DFT results

When Li3TaO4 (alloy, Fm-3m) is measured, the smallest direct gap is 4.95 eV (diffuse reflectance). Within HSE06, Li3TaO4 (C2/m) is found to have a theoretical minimum direct band gap of 5.21 eV.

Cs₂KYCl₆ (Fm-3m) was studied in HSE06, where its theoretical minimum direct band gap equals 6.52 eV.

(NH₄)₂MnCl₆ (I4/m) was studied in r2SCAN+rVV10, where its theoretical minimum direct band gap equals 1.30 eV.

K₂SiAs₂ (Ibam) was studied in HSE06, where its theoretical minimum direct band gap equals 2.08 eV.

Tl₂Sr₂O₃ (R-3m) was studied in HSE06, where its theoretical minimum direct band gap equals 2.77 eV.

Cs₂Fe₅O₈ (P3m1) was studied in r2SCAN+rVV10, where its theoretical minimum direct band gap equals 0.68 eV.

Experimentally, ZnS (zinc blende, F-43m) has a band gap of 3.68 eV (direct, bulk). 15R-zinc(II) sulfide (R3m) was studied in HSE06, where its theoretical minimum direct band gap equals 3.40 eV.

Within HSE06, CuSiB6 (Cmce) is found to have a theoretical minimum direct band gap of 1.97 eV.

Within r2SCAN, HoAgSiO₄ (Pnma) (remark: 4f levels left out) is found to have a theoretical minimum direct band gap of 2.45 eV.

TiPN₃ (Amm2) (spin-unpolarized) was studied in r2SCAN, where its theoretical minimum direct band gap equals 0.89 eV.

Within HSE06, KNiF2 (P4/mmm) is found to have a theoretical minimum direct band gap of 2.66 eV.

KSn2Cl5 (P21/c) was studied in HSEsol, where its theoretical minimum direct band gap equals 4.01 eV, its theoretical E_g (with SOC) equals 3.89 eV, its density equals 3.39 g cm⁻³ and its decomposition energy ΔE_d (compound minus competing phases) equals 9 meV per atom.

When Li3BN2 (α, tetragonal, P42212) is measured, the density is 1.75 g/cm³ (experimental density). Within r2SCANh, lithium nitridoborate (P4₂/mnm) is found to have a theoretical minimum direct band gap of 5.28 eV, a density of 1.79 g cm⁻³ and a decomposition energy ΔE_d (compound minus competing phases) of -198 meV per atom.

LiTlS₂ (Pna2₁) was studied in r2SCANh, where its theoretical minimum direct band gap equals 2.23 eV, its theoretical E_g (with SOC) equals 2.22 eV, its density equals 4.83 g cm⁻³ and its decomposition energy ΔE_d (compound minus competing phases) equals -32 meV per atom.

Within HSE06, YNiO3 (P21/c) is found to have a theoretical minimum direct band gap of 2.06 eV and a density of 6.18 g cm⁻³.

Within HSE06, Mn₂(BF₄)F₃ (C2) is found to have a theoretical minimum direct band gap of 5.70 eV and a density of 3.18 g cm⁻³.

Within HSE06, TiVF₆ (Fm-3m) is found to have a theoretical minimum direct band gap of 1.31 eV.

Experiment gives HfO2 (phase not stated) a smallest direct gap of 5.9 eV. HfO2 (Pca21) was studied in HSE06, where its theoretical minimum direct band gap equals 6.34 eV.

AgHg₂InTe₄ (I-42m) was studied in HSE06, where its theoretical minimum direct band gap equals 0.48 eV.

Within HSE06, α-CdSO4 (Pmn21) is found to have a theoretical minimum direct band gap of 5.57 eV.

In the lab, LaScO3 (Pnma) shows a band gap of 6.0 eV (onset of optical conductivity) and a density of 5.786 g/cm³ (perovskite, from unit-cell volume). Within HSE06, orthorhombic LaScO3 (Pnma) is found to have a theoretical minimum direct band gap of 5.87 eV, a density of 5.81 g cm⁻³ and a decomposition energy ΔE_d (compound minus competing phases) of -43 meV per atom.

Experimentally, Ge2Sb2Te5 (P-3m1) has an optical gap of 0.5 eV (hexagonal). trigonal GST-225 was studied in r2SCAN+rVV10, where its theoretical minimum direct band gap equals 0.30 eV.

Within r2SCAN+U, FeThI₅Br (P-1) is found to have a theoretical minimum direct band gap of 2.07 eV.

Ag₃NSeO₃ (R3c) was studied in HSE06, where its theoretical minimum direct band gap equals 2.02 eV.